triclinic C24H22Cl2CoN6O2 [P-1] by r2SCAN+rVV10 -> heat of formation -0.15 eV/atom
Fe6ZnGe [P4/mmm], +1.6% biaxial strain in the (001) plane by GGA-PBEsol -> frequency of the lowest Γ-point optical mode (negative values denote imaginary frequencies) 163.3 cm^-1
rhombohedral ZnMgBa6S8 [R32] by GGA-PBEsol -> elastic stiffness c13 23.61 GPa, elastic stiffness c33 77.38 GPa, elastic stiffness c44 19.29 GPa, polycrystalline Poisson's ratio ν (Hill average) 0.272, longitudinal sound velocity v_l (polycrystalline) 4.230 km s⁻¹, transverse acoustic velocity v_T in polycrystalline form 2.367 km s⁻¹
trigonal Cd2SrSb2 [P-3m1], temperature: 300 by Boltzmann equation in r2SCAN+rVV10 -> average lattice thermal conductivity at room temperature from the Boltzmann transport equation with r2SCAN 2.63 W/m-K, κ_lat along the lowest-conductivity axis (T = 300 K, BTE, r²SCAN) 1.95 W/m-K, ratio of largest to smallest principal lattice thermal conductivity at room temperature from the phonon Boltzmann equation at the r²SCAN level 1.53, average relative linewidth ⟨Γ/ω⟩ at room temperature from the r2SCAN phonon Boltzmann equation 2.95 %, relative coherence contribution to the lattice thermal conductivity at room temperature (BTE, r2SCAN) 3.86 %; vs expt.: thermal conductivity = 2 W/(m K) (polycrystal, 300 K, less the electrons' part)
GaN, Be_Ga by HSE06 hybrid DFT -> (−1/0) acceptor level above the valence band 0.41 eV, (−1/0) acceptor level below the conduction band 2.79 eV; vs expt.: GaN (P63mc): defect level above the valence band = 1.1 eV (for Be, acceptor, approximate, from broad PL band assuming conduction band to acceptor recombination, photoluminescence); GaN (wurtzite, P63mc): defect level above the valence band = 250 meV (for Be, acceptor, Ga site)
orthorhombic AlCo3Mn2 [Cmmm], uniaxial ε_[001] = +1%, ε_⊥ = 0 by PET-OMat-S (machine-learned potential) -> E(ε) − E(0) 0.986 meV/atom, stress along the uniaxial loading direction (positive for tension) 2.730 GPa
cristobalite-type BPO4 by r2SCAN meta-GGA -> theoretical direct gap E_g^dir 8.47 eV
tetragonal Sn2RuNiNb2 [I-42d] by r2SCAN meta-GGA -> theoretical direct gap E_g^dir 0.66 eV, theoretical electronic band gap E_g with SOC included 0.36 eV